We ran r2SCAN with spin–orbit coupling on FePt4Cu3 (space group P4/mmm, No. 123) and found that its spin magnetisation is 0.45 T.
When Mg2Zn4SSe5 (space group Cm, No. 8) is calculated with HSE06 hybrid DFT, the mean distance from the Mg site to its 4 nearest neighbours is 2.519 Å.
We ran r2SCAN+U on LuV2O6 (space group P-1, No. 2) and found that its rms displacement along one axis at 0 K (Lu) is 0.031 Å, its rms displacement along one axis at 0 K (V) is 0.037 Å and its rms displacement along one axis at 0 K (O) is 0.057 Å.
When MnIBr4 (space group C2/c, No. 15) is calculated with r2SCAN+U+rVV10, the states at the Fermi level is 0.38 per eV per atom.
We ran r2SCAN+rVV10 on Ag3Ge4Te8 (space group C2/m, No. 12) and found that its resistivity times mean free path along worst axis is 21.1 ×10⁻¹⁶ Ω m².
We ran r2SCAN with spin–orbit coupling on holes in PdSO3 (space group P21/m) (remark: The undoped crystal's own electrons and holes change the coefficient by 10 μV/K or more up to 10¹⁹ per cm³ at 900 K, and the second set's often at heavier doping and lower temperature too. Those values hang on the gap, and on giving electrons and holes the same relaxation time. r2SCAN usually makes a gap too narrow. HSE06 gives these bands a gap of 2.38 eV) and found that its highest power factor over relaxation time (300 K) is 12 ×10¹⁰ W/(m K² s), its highest power factor over relaxation time (600 K) is 26 ×10¹⁰ W/(m K² s) and its highest power factor over relaxation time (900 K) is 33 ×10¹⁰ W/(m K² s).
We ran r2SCAN meta-GGA on MnFeB2 (space group Pmc21, No. 26) and found that its shear modulus is 176 GPa and its Young's modulus is 404 GPa.
Experiment gives BaHgSn (P63/mmc) a volume of 33.17 Å³/atom (diffraction). When BaHgSn (space group P63/mmc, No. 194) is calculated with SG4, the volume is 32.4 Å³/atom.
We ran HSE06 hybrid DFT on Ir4Zn3Si (space group I4/mmm) and found that its lowest optical phonon at the zone centre (negative if imaginary) is 93.24 cm⁻¹.
We ran r2SCAN meta-GGA on the (601) surface of Fe8Co2Cu (space group C2/m) and found that its surface energy is 2.46 J/m2.
We ran DFT-LDA on SrNiAuCd (space group R3m) (+3% biaxial strain in the (11-20) plane) (remark: doubtful) and found that its energy relative to the unstrained cell is 9.185 meV/atom.
We ran r2SCAN+rVV10 with HSE06 band edges on Ni (001) on top of CaSnO3 (001) and found that its electron barrier is 0.847 eV.